Simulation summary

Crystal & Symmetry & Method & V/N [Å^3/atom] & lab value \\
\hline
ZrNbW$_4$ intermetallic & F-43m, #216 & r²SCAN & 17.9 & - \\
Zr$_3$CoZn intermetallic & Cmc2$_1$, #36 & r²SCAN & 18.7 & - \\
barium zirconium titanium oxide Ba$_3$ZrTi$_2$O$_9$ & Amm2, #38 & PBEsol & 13.2 & - \\
C4H10Cl4O2W & Cc & r2SCAN+rVV10 & 12.3 & volume = 12.77 Å³/atom (100 K, diffraction) \\